With PBEsol+DMFT, we obtain for Co$_2$Pt$_3$ (R-3m, No. 166) a Sommerfeld coefficient of 89.10 mJ/(mol K²).
With PBEsol+DMFT, we obtain for Fe3Ni2 (R-3m) a Sommerfeld coefficient of 112.20 mJ/(mol K²).
With PBEsol+DMFT, we obtain for PdNi$_3$ (I4/mmm, No. 139) a Sommerfeld coefficient of 99.92 mJ/(mol K²).
Calculations on Ca2Rh3Pt (R-3m) (at 7.5 GPa) with PBEsol+DMFT yield a Sommerfeld coefficient of 11.088 mJ/(mol K²).
With PBEsol+DMFT, we obtain for VAu (Pmma, No. 51) a Sommerfeld coefficient of 9.098 mJ/(mol K²).
Calculations on IrNi (I4$_1$/amd, No. 141) with PBEsol+DMFT yield a Sommerfeld coefficient of 6.474 mJ/(mol K²).
Calculations on HfAuNi4 (F-43m) with PBEsol+DMFT yield a Sommerfeld coefficient of 13.368 mJ/(mol K²).
Calculations on TiPt$_3$S$_3$Te$_4$Se (Cm, No. 8) ((100) plane strained biaxially by +0.8%) with PBEsol+DMFT yield a Sommerfeld coefficient of 6.24 mJ/(mol K²).
Calculations on NbMoW2Ru4Co8 (I4mm) (at 2.5 GPa) with PBEsol+DMFT yield a Sommerfeld coefficient of 36.40 mJ/(mol K²).
With PBEsol+DMFT, we obtain for TaCo3 (I4/mmm) a Sommerfeld coefficient of 27.184 mJ/(mol K²).
Calculations on YCoNi$_3$Sn$_6$ (Cm, No. 8) with PBEsol+DMFT yield a Sommerfeld coefficient of 18.98 mJ/(mol K²).
With PBEsol+DMFT, we obtain for Y$_3$Rh$_2$Ag (P4/mmm, No. 123) ((001) plane strained biaxially by -1.5%) a Sommerfeld coefficient of 8.742 mJ/(mol K²).
In experiments on PdTe2 (P-3m1), the Sommerfeld coefficient is 6 mJ/(mol K²) (from 0.4 to 3 K, from the normal state's heat capacity, on a single crystal). Calculations on 1T-PdTe$_2$ ((10-10) plane strained biaxially by +1.5%) with PBEsol+DMFT yield a Sommerfeld coefficient of 3.462 mJ/(mol K²).
With PBEsol+DMFT, we obtain for Co3N (P6322) (-1% biaxial strain in the (11-20) plane) a Sommerfeld coefficient of 40.48 mJ/(mol K²).
With PBEsol+DMFT, we obtain for NbPt3 (Pm-3m) (-0.5% biaxial strain in the (001) plane) a Sommerfeld coefficient of 17.364 mJ/(mol K²).
Calculations on NbMo$_2$Se$_4$Te$_2$ (P-6m2, No. 187) (+1.6% uniaxial strain parallel to [11-20]) with PBEsol+DMFT yield a Sommerfeld coefficient of 15.120 mJ/(mol K²).
With PBEsol+DMFT, we obtain for W$_3$CrB$_4$ (Imm2, No. 44) (-1.5% uniaxial strain parallel to [100]) a Sommerfeld coefficient of 10.608 mJ/(mol K²).
With PBEsol+DMFT, we obtain for TaMo$_2$ (Fd-3m, No. 227) a Sommerfeld coefficient of 9.015 mJ/(mol K²).
With PBEsol+DMFT, we obtain for Y$_2$AlCo$_3$ (R-3m, No. 166) a Sommerfeld coefficient of 16.764 mJ/(mol K²).
Calculations on HfCo$_2$In (Fm-3m, No. 225) with PBEsol+DMFT yield a Sommerfeld coefficient of 30.788 mJ/(mol K²).
Calculations on IrCo$_2$CuGa$_4$ (R-3m, No. 166) with PBEsol+DMFT yield a Sommerfeld coefficient of 13.056 mJ/(mol K²).
When NbN (phase not stated) is measured, the Sommerfeld coefficient is 2.6 mJ/(mol K²) (low-temperature specific heat). Calculations on anti-NiAs-type NbN with PBEsol+DMFT yield a Sommerfeld coefficient of 1.052 mJ/(mol K²).
With PBEsol+DMFT, we obtain for NbW2 (Fd-3m) a Sommerfeld coefficient of 9.513 mJ/(mol K²).
Calculations on Y$_2$NiAg (Amm2, No. 38) with PBEsol+DMFT yield a Sommerfeld coefficient of 6.160 mJ/(mol K²).
With PBEsol+DMFT, we obtain for ZrNb$_2$C$_2$ (Immm, No. 71) a Sommerfeld coefficient of 3.800 mJ/(mol K²).
Calculations on Sc$_2$NiSb (Amm2, No. 38) with PBEsol+DMFT yield a Sommerfeld coefficient of 5.532 mJ/(mol K²).
Calculations on HfCoPdIn (P4/nmm, No. 129) with PBEsol+DMFT yield a Sommerfeld coefficient of 14.348 mJ/(mol K²).
With PBEsol+DMFT, we obtain for MoTa$_3$Co$_7$Cu (P3m1, No. 156) a Sommerfeld coefficient of 76.08 mJ/(mol K²).
Calculations on the (110) surface of CoPtSi (F-43m) (7.7 Å film) with PBEsol+DMFT yield a Sommerfeld coefficient of 25.167 mJ/(mol K²).
Calculations on the (001) surface of Rh2Ni3 (Immm) (12.8 Å film) with PBEsol+DMFT yield a Sommerfeld coefficient of 41.715 mJ/(mol K²).
Calculations on Fe3Ir8 (C2/m) (+2.25% shear strain between [001] and [010]) with PBEsol+DMFT yield a Sommerfeld coefficient of 54.92 mJ/(mol K²).
Calculations on FeIr$_2$Co (P4/mmm, No. 123) with PBEsol+DMFT yield a Sommerfeld coefficient of 33.664 mJ/(mol K²).